crystal  space group  experiment  functional  volume [Å³ per atom]
MnNbZn4  F-43m  -  PET-OMat-S (machine-learned potential)  15
PdNi₄W  F4̄3m, No. 216  -  DFT-r2SCAN  12
Ga₃Cd₂P₃Se₂  P2₁, No. 4  -  r²SCAN+rVV10  23
rubidium carbodiimide  C2/m, No. 12  -  DFT-r2SCAN  21
Sc₂HoRb₃S₆  C2/m, No. 12  -  r²SCAN+rVV10  25
AuY₂Ge₃  Fmmm, No. 69  -  DFT-r2SCAN  21
Ag₂Ba₂SeSF₂  P4mm, No. 99  -  DFT-r2SCAN  22
TiCu₄SiSe₂Te₄  Cm, No. 8  -  MACE-MPA-0 (machine-learned potential)  25
CuRhNiSc  Pmmm, No. 47  -  DFT-r2SCAN  14
sodium niobate  Pc, No. 7  NaNbO3 (Pbcm): volume 11.88 Å³/atom (diffraction)  DFT-r2SCAN  12
CrCs₃O₈  I4̄2m, No. 121  -  AM05  18
Sr2Eu2As2O  I4/mmm  -  r²SCAN+rVV10  26